Task: estimate the HSE12 result for CsNa4CuO2Se in P4/mmm.
Answer: calculated minimum direct band gap 2.493 eV, directionally averaged hole effective mass (harmonic mean) 0.608 m_e, Hill-averaged shear modulus G_H 13.16 GPa, Hill-averaged Young's modulus 34.80 GPa, elastic stiffness constant C11 46.83 GPa and elastic stiffness constant C12 31.55 GPa

Task: estimate the M08-SO result for CdZn3O4 in Amm2 (on the lattice of MgZn3O4).
Answer: calculated minimum direct band gap 4.557 eV
Experiment gives CdZn3O4 (alloy, P63mc) a band gap of 2.46 eV (film, near-band-edge luminescence).